First-principles data

| crystal | symmetry | case | functional | remark | result | expt. |
|---|---|---|---|---|---|---|
| rock-salt HfN | - | - | vdW-DF2 | - | lattice constant a 4.632 Å | a = 4.52 Å (experimental value quoted from Structure Reports) |
| MoTe2 | P-6m2 | - | r2SCAN+rVV10 | - | lattice constant a 3.540 Å; lattice constant c 22.00 Å; density 7.325 g/cm³; mean distance to the nearest neighbour 2.720 Å | MoTe2 (P63/mmc): density 7.7 g/cm³ |
| LaCu2Ge2 | I4/mmm | - | DFT-PBEsol | - | lattice constant a 4.176 Å; lattice constant c 10.08 Å; density 7.770 g/cm³; mean distance to the nearest neighbour 2.592 Å | a = 4.265, c = 10.17 Å (CeAl2Ga2 type) |
| Hf3ZrTaS10 | P3m1 | Nb substituting for Hf (site 2 of 3), 1 in 9 | rVV10 | - | lattice constant a 3.607 Å; lattice constant c 29.30 Å; mean distance from the doped site to its 6 nearest neighbours 2.526 Å; change in volume per atom -0.972 % | - |
| Hf5Sn3 | P6_3/mcm | - | DFT-PBE | - | lattice constant a 8.450 Å; lattice constant c 5.732 Å | a = 8.39 Å (Mn5Si3 type) |
| LiBaB9O15 | R-3c | - | vdW-DF2 | - | lattice constant a 11.204 Å; lattice constant c 17.184 Å | a = 10.982, c = 17.067 Å (diffraction) |
| stannite CuZn2GaS4 | - | Br_S, 12.5% Br | DFT-r2SCAN | - | lattice constant a 5.422 Å; lattice constant c 10.95 Å; mean distance from the doped site to its 4 nearest neighbours 2.618 Å; change in volume per atom 5.401 % | - |
| UIr3B2 | P6/mmm | +1.5% uniaxial strain along [0001] | DFT-PBEsol | - | lattice constant a 5.363 Å; lattice constant c 3.190 Å; density 17.48 g/cm³; mean distance to the nearest neighbour 2.368 Å; shortest distance from U to its first shell of neighbours 3.096 Å; longest distance from U to its first shell of neighbours 3.190 Å | unstrained UIr3B2 (CeCo3B2 type, P6/mmm): a = 5.369, c = 3.181 Å |
| Li2ZrF6 | P-31m | - | r2SCAN0 | - | lattice constant a 4.919 Å; lattice constant c 4.617 Å | a = 4.97, c = 4.66 Å |
| GdScS3 | Pnma | - | DFT (LDA) | - | lattice constant a 6.962 Å; lattice constant b 9.263 Å; lattice constant c 6.232 Å | a = 7.036, b = 9.457, c = 6.383 Å (diffraction, on the paper's own axes) |
| chalcostibite CuSbS2 | - | +1.5% uniaxial strain along [100] | DFT-r2SCAN | - | lattice constant a 6.174 Å; lattice constant b 3.783 Å; lattice constant c 14.51 Å; density 4.890 g/cm³; mean distance to the nearest neighbour 2.333 Å; shortest distance from Cu to its first shell of neighbours 2.289 Å | CuSbS2 (Pnma): a = 6.018, b = 3.796, c = 14.495 Å (diffraction, on the paper's own axes); unstrained CuSbS2 (chalcostibite, Pnma): density 4.95 g/cm³ |
| Cu2ZnGeS3Te | Cm | - | DFT-r2SCAN | - | lattice constant a 7.784 Å; lattice constant b 7.657 Å; lattice constant c 6.697 Å; density 4.959 g/cm³; mean distance to the nearest neighbour 2.326 Å | - |
| FeGa2Al6 | P-62m | spins parallel | DFT-PBEsol | - | lattice constant a 6.999 Å; lattice constant c 3.263 Å; density 4.285 g/cm³; mean distance to the nearest neighbour 2.512 Å | - |
| Al7PAs6 | R3m | - | DFT-r2SCAN | - | lattice constant a 3.993 Å; lattice constant c 68.46 Å; density 3.527 g/cm³; mean distance to the nearest neighbour 2.437 Å | - |
| cubic perovskite KMnF3 | Pm-3m | - | HSE06+D3 | - | lattice constant a 4.175 Å | a = 4.19 Å |
| Y5Cu4Ga | P4/mmm | - | DFT-r2SCAN | - | lattice constant a 3.484 Å; lattice constant c 17.46 Å; density 6.022 g/cm³; mean distance to the nearest neighbour 3.009 Å; shortest distance from Cu to its first shell of neighbours 2.998 Å; longest distance from Cu to its first shell of neighbours 3.015 Å | - |
| Ge3Si5 | P-4m2 | +3.6% biaxial strain in the (110) plane | DFT-PBEsol | - | lattice constant a 3.915 Å; lattice constant c 11.39 Å; density 3.416 g/cm³; mean distance to the nearest neighbour 2.415 Å; shortest distance from Si to its first shell of neighbours 2.395 Å; longest distance from Si to its first shell of neighbours 2.432 Å | - |
| GaAl3PAs3 | Amm2 | - | DFT-r2SCAN | - | lattice constant a 3.976 Å; lattice constant b 7.953 Å; lattice constant c 11.25 Å | - |
| Mg6GeO8 | Fm-3m | - | DFT-HSE06 | - | lattice constant a 8.379 Å; density 3.912 g/cm³; mean distance to the nearest neighbour 2.005 Å; shortest distance from Mg to its first shell of neighbours 2.095 Å; longest distance from Mg to its first shell of neighbours 2.104 Å | - |
| ScTiCu4In2 | P4/mmm | P4/mmm order with 67% unlike pairs | DFT-r2SCAN | - | lattice constant a 4.274 Å; lattice constant c 7.040 Å; density 7.448 g/cm³; mean distance to the nearest neighbour 2.742 Å | - |
| β-NaFeO2 | - | - | DFT (LDA) | - | lattice constant a 5.555 Å; lattice constant b 6.846 Å; lattice constant c 5.297 Å | a = 5.672, b = 7.136, c = 5.377 Å (diffraction, on the paper's own axes) |
| CO2 | R-3m | at 1 GPa | HSE06+D3 | - | lattice constant a 5.211 Å; density 1.760 g/cm³; mean distance to the nearest neighbour 1.162 Å; shortest distance from O to its first shell of neighbours 1.162 Å; longest distance from O to its first shell of neighbours 1.162 Å | CO2 (cubic, Pa-3) at ambient pressure: density 1.56 g/cm³ (194 K) |
| PbCdSn4S6 | P2/m | at 8 GPa | DFT-r2SCAN | - | lattice constant a 6.915 Å; lattice constant b 3.961 Å; lattice constant c 9.548 Å; density 6.265 g/cm³; mean distance to the nearest neighbour 2.754 Å; shortest distance from S to its first shell of neighbours 2.710 Å | - |
| HgF | I4/mmm | - | HSE06+D3 | doubtful: two programs disagree under rev-vdW-DF2 | lattice constant a 3.747 Å; lattice constant c 10.95 Å; mean distance to the nearest neighbour 2.142 Å; shortest distance from F to its first shell of neighbours 2.142 Å; longest distance from F to its first shell of neighbours 2.142 Å | a = 3.67, c = 10.9 Å (D3_1 type) |
| NaAsS2 | P2_1/c | - | BEEF-vdW | - | lattice constant a 5.924 Å; lattice constant b 11.771 Å; lattice constant c 5.711 Å; cell angle β 88.25 degrees | - |
| ScAlN2 | C2/m | Si_Al (site 3 of 3), 1 in 8 | DFT-r2SCAN | - | lattice constant a 13.39 Å; lattice constant b 3.000 Å; lattice constant c 10.04 Å; mean distance from the doped site to its 6 nearest neighbours 2.030 Å; change in volume per atom -0.624 % | - |
| Ga3Al2AsNP3 | C222_1 | +0.5% biaxial strain in the (001) plane | DFT-r2SCAN | - | lattice constant a 5.340 Å; lattice constant b 26.23 Å; lattice constant c 5.287 Å; density 3.991 g/cm³; mean distance to the nearest neighbour 2.174 Å; shortest distance from As to its first shell of neighbours 2.448 Å | - |
| Nb5Ir7 | Pmm2 | at 8 GPa | DFT-r2SCAN | - | lattice constant a 2.800 Å; lattice constant b 13.59 Å; lattice constant c 4.790 Å; density 16.48 g/cm³; mean distance to the nearest neighbour 2.729 Å; shortest distance from Ir to its first shell of neighbours 2.703 Å | - |
| SrMgAg5 | I-4m2 | +0.5% biaxial strain in the (001) plane | DFT-r2SCAN | - | lattice constant a 7.301 Å; lattice constant c 5.466 Å; density 7.424 g/cm³; mean distance to the nearest neighbour 2.848 Å; shortest distance from Mg to its first shell of neighbours 2.733 Å; longest distance from Mg to its first shell of neighbours 2.978 Å | - |
| V2O5 | P-1 | at 12 GPa | DFT-r2SCAN | - | lattice constant a 3.856 Å; lattice constant b 6.005 Å; lattice constant c 7.002 Å; density 3.894 g/cm³; mean distance to the nearest neighbour 1.678 Å; shortest distance from O to its first shell of neighbours 1.583 Å | V2O5 (Pmmn) at ambient pressure: density 3.357 g/cm³ |
| delta-Pd2Al3 | - | Ag_Pd, 8.33% Ag | DFT-r2SCAN | - | lattice constant a 4.219 Å; lattice constant c 5.194 Å; mean distance from the doped site to its 11 nearest neighbours 2.741 Å; change in volume per atom 0.765 % | - |
| Pt7Sn | Fm-3m | In_Sn, 1 in 4 | DFT-r2SCAN | - | lattice constant a 7.963 Å; mean distance from the doped site to its 12 nearest neighbours 2.814 Å; change in volume per atom -0.136 % | - |